| compound | space group | functional | remark | result | experimental value |
|---|---|---|---|---|---|
| Ga2TiO4Se | C2 | r²SCAN+U+rVV10 | - | calculated direct band gap 0.97 eV | - |
| InPo | P63/mmc | hybrid DFT (HSE06) | - | calculated direct band gap 0.12 eV; bandgap calculated with spin–orbit coupling (SOC) 0.06 eV; calculated lowest direct bandgap including spin-orbit interaction 0.16 eV | - |
| NH4GdP4O12 | C2/c | hybrid DFT (HSE06) | - | calculated direct band gap 7.52 eV | - |
| Tl4Ca8FeTiTa10O39 | P1 | hybrid DFT (HSE06) | - | calculated direct band gap 1.84 eV | - |
| CaTm2Te4 | P2/m | hybrid DFT (HSE06) | 4f levels left out | calculated direct band gap 1.22 eV; bandgap calculated with spin–orbit coupling (SOC) 0.91 eV | - |
| K3Tl2CaO6 | C2/m | hybrid DFT (HSE06) | - | calculated direct band gap 0.58 eV; bandgap calculated with spin–orbit coupling (SOC) 0.57 eV | - |
| Tl2HfI4Br2 | C2/m | r²SCAN+rVV10 | - | calculated direct band gap 2.37 eV; bandgap calculated with spin–orbit coupling (SOC) 2.23 eV | - |
| Na2S·5H2O | Cmcm | hybrid DFT (HSE06) | - | calculated direct band gap 4.75 eV; bandgap calculated with spin–orbit coupling (SOC) 4.75 eV | - |
| Sr2FeTaO6 | Fm-3m | hybrid DFT (HSE06) | - | calculated direct band gap 3.70 eV; bandgap calculated with spin–orbit coupling (SOC) 3.59 eV | Sr2FeTaO6 (alloy, Pnma): band gap = 2.08 eV (nanostructure, diffuse reflectance) |
| α-platinic oxide | P6_3mc | hybrid DFT (HSE06) | - | calculated direct band gap 3.64 eV; bandgap calculated with spin–orbit coupling (SOC) 3.08 eV; calculated lowest direct bandgap including spin-orbit interaction 3.52 eV | PtO2 (P-3m1): band gap = 1.3 eV (film, optical) |
| YCrSnO6 | Cc | r²SCAN+U | - | calculated direct band gap 0.63 eV; bandgap calculated with spin–orbit coupling (SOC) 0.37 eV | - |
| Ba3CoO5 | P4/ncc | hybrid DFT (HSE06) | - | calculated direct band gap 2.17 eV | - |
| NbBO4 | I4_1/amd | DFT (r2SCAN) | - | calculated direct band gap 3.13 eV | - |
| Na12Bi4O11 | Cm | hybrid DFT (HSE06) | - | calculated direct band gap 1.83 eV | - |
| SrSn2O3 | Pnma | hybrid DFT (HSE06) | - | calculated direct band gap 1.82 eV | - |